Computed values

| formula | space group | case | method | remark | result | experimental value |
|---|---|---|---|---|---|---|
| FeAl2SnO6 | P1, triclinic | - | r2SCAN+U | - | elastic constant (C24) -16.4 GPa; elastic constant (C25) 3.0 GPa; elastic constant (C26) -1.6 GPa; elastic constant (C34) -2.0 GPa; elastic constant (C35) 6.9 GPa; elastic constant (C36) -1.5 GPa | - |
| Na2ThF6 | P-31m, trigonal | neutral Na vacancy, 27-atom cell | hybrid DFT (HSE06) | - | calculated widest gap near the Fermi level 8.720 eV; calculated gap between filled and empty levels 0.000 eV; net spin moment of the cell 1 μB; largest spin moment on one atom 0.081 μB | - |
| Sr2Cu2ZnO2S2 | I4/mmm | (101) surface, ending in half a plane of ZnO over S, from the bulk band edges | DFT (r2SCAN) | - | surface electron affinity 2.83 eV | - |
| 1T-manganese diselenide | - | - | r2SCAN+rVV10 | - | hydrostatic bulk modulus 31.3 GPa | MnSe2 (Pa-3): bulk modulus 56.1 GPa (powder, synchrotron X-ray diffraction in a diamond-anvil cell) |
| BaHo2PdO5 | Pnma, orthorhombic | - | DFT (r2SCAN) | 4f moments left out | net moment 0.00 μB/atom | - |
| ordered MnHg0.5Cd0.5 | P4/mmm, tetragonal | double counting: following, bands: r2scan, kelvin: 600 | r2SCAN+DMFT at 600 K, paramagnetic | - | paramagnet's gap by DMFT 0.0 eV; paramagnet's largest lasting local moment along one axis by DMFT 3.80 μB; largest instantaneous local moment along one axis by DMFT 3.90 μB | - |
| BaSn3O4(21-30) surface | P-62c, hexagonal | terminated by Sn over Sn, 2 O (out of Sn2O2), BaO (out of BaSnO), BaO, Sn, Sn, SnO2 (out of Sn2O2) and 2 O and, on the other side, terminated by Sn (out of Sn2O2) over Sn, 2 O, Sn (out of BaSnO), 2 O, 2 Sn (out of Sn2O2), Sn and BaO | DFT (r2SCAN) | - | mean surface energy 0.45 J/m²; empty surface states below conduction bottom 0.22 eV; mean tensile surface stress averaged over directions 0.2 N/m | - |
| LiCo2IO6 | R3, rhombohedral | +1.5% biaxial strain in the (10-10) plane, other dimensions held | hybrid DFT (HSE06) | doubtful: the k-points may have missed a band edge, or a crossing of bands | calculated band gap 2.02 eV | - |
| Fe3Sb | Fm-3m | - | DFT (r2SCAN) | - | log moment slope with log volume 0.97; hydrostatic bulk modulus 135 GPa | - |
| caesium tellurate | I-42m, tetragonal | on the lattice of Rb2TeO4 | r2SCAN+D3(BJ)-ATM | - | lowest optical phonon at the zone centre (negative if imaginary) -69.73 cm⁻¹; mean electronic relative permittivity 2.260; long-wavelength refractive index (mean over directions) 1.503; birefringence (extraordinary less ordinary index) -0.019 | - |
| La4Bi3Te | Pmmm, orthorhombic | - | DFT-PBEsol | - | density of states within about 0.4 eV of the Fermi level 0.366 states/eV per atom; energy relative to the I4/mmm order 2.609 meV/atom | - |
| orthorhombic KGdF4 | - | - | DFT (r2SCAN) | - | electron density of states mass 29 m_e; effective density of conduction states at 300 K 4e+21 per cm³; distance to the next conduction band of its spin 0.00 eV; distance to the conduction bottom of the other spin 1.76 eV; hole mass 32 m_e; hole density of states mass 15 m_e | - |
| Na5CuO2Te | P4/mmm, tetragonal | +1.2% shear strain between [100] and [001] | hybrid DFT (HSE06) | - | mean distance to the nearest neighbour 2.273 Å; shortest distance from Na to its first shell of neighbours 2.364 Å; longest distance from Na to its first shell of neighbours 2.417 Å | - |
| Mg2ZnN2 | C2/m | at 300 K | DFT (r2SCAN) | - | frequency below which heat is carried in 100 nm grains (50%) 93 cm-1; frequency below which heat is carried in 100 nm grains (90%) 376 cm-1 | - |
| Cr4AlB4 | Immm, orthorhombic | - | DFT-PBEsol | - | shear modulus 211 GPa; Young's modulus 503 GPa | - |
| BaNi4As2 | R-3m | - | DFT (r2SCAN) | - | field gradient Vzz (Ba) -11.5 ×10²¹ V/m²; field gradient's asymmetry (Ba) 0.00; quadrupole coupling size (Ba) 65.4 MHz; highest NQR line (Ba) 32.7 MHz; field gradient Vzz (As) -7.07 ×10²¹ V/m²; field gradient's asymmetry (As) 0.00 | - |